Within DFT-r2SCAN, the (0001) face of hexagonal Zr-Rh-Pd-Al compound Zr3RhPd2Al3 in No. 189 (Zr3Rh termination above Pd2Al3 and, on the other side, Pd2Al3 termination above Zr3Rh) is found to have an averaged surface energy E_surf of 1.98 J/m2 and a mean direction-averaged surface stress (tensile positive) of 1.8 N/m.
spinel Cr2ZnS4 was studied in DFT-r2SCAN, where its cohesive energy equals 3.96 eV atom⁻¹.
Within DFT-PBEsol, orthorhombic Ti-Ru-Rh-Al compound TiRu2RhAl2 in No. 65 (under uniaxial strain of -1.2% in the [010] direction) is found to have an atomic volume of 13.4 Å^3/atom.
Within DFT-r2SCAN, Sr4Rh9Ga5 in R-3m is found to have an atomic volume of 18.1 Å^3/atom.
trigonal Mg-Ag-In compound Mg7Ag2In in No. 156 was studied in DFT-r2SCAN, where its average Bader charge of Mg equals 1.38 e, its average Bader charge of Ag equals -3.27 e and its average Bader charge of In equals -3.11 e.
monoclinic rubidium tungsten bromide Rb2WBr6 in No. 12 was studied in r2SCAN+U+rVV10, where its minimum W–Br interatomic distance equals 2.55 angstrom and its minimum Rb–Br interatomic distance equals 3.69 angstrom.
Within DFT-r2SCAN, tetragonal AgSrSF in No. 129 is found to have an average volume of silver atoms by Bader partitioning of 18.4 Å^3, an average volume of strontium atoms by Bader partitioning of 17.1 Å^3, an average volume of sulfur atoms by Bader partitioning of 26.0 Å^3 and an average volume of fluorine atoms by Bader partitioning of 13.8 Å^3.
Within DFT-r2SCAN, Ti3O3N2 in Cmc21 is found to have an elastic constant C44 of 92.0 GPa, an elastic constant C55 of 112 GPa and an elastic constant C66 of 57.3 GPa.
Within PET-OMat, harmonic, on a structure that the potential relaxed and DFT didn't, B1 KI (remark: without LO-TO splitting) is found to have a highest optical phonon frequency at Γ of 87 1/cm. As measured, KI (Fm-3m) has a highest zone-centre phonon of 101 cm⁻¹ (film, far-infrared transmission).
monoclinic LuAgC2O6 in No. 15 was studied in DFT-HSE06, where its calculated minimum direct band gap equals 4.92 eV and its calculated electronic band gap Eg with SOC included equals 4.87 eV.
tetragonal tantalum germanide TaGe2 in No. 139 was studied in DFT-r2SCAN, where its bulk modulus B equals 161 GPa.
beta-Li3PO4 in No. 31 was studied in DFT-r2SCAN, where its average longitudinal optical (LO) phonon energy equals 93 meV.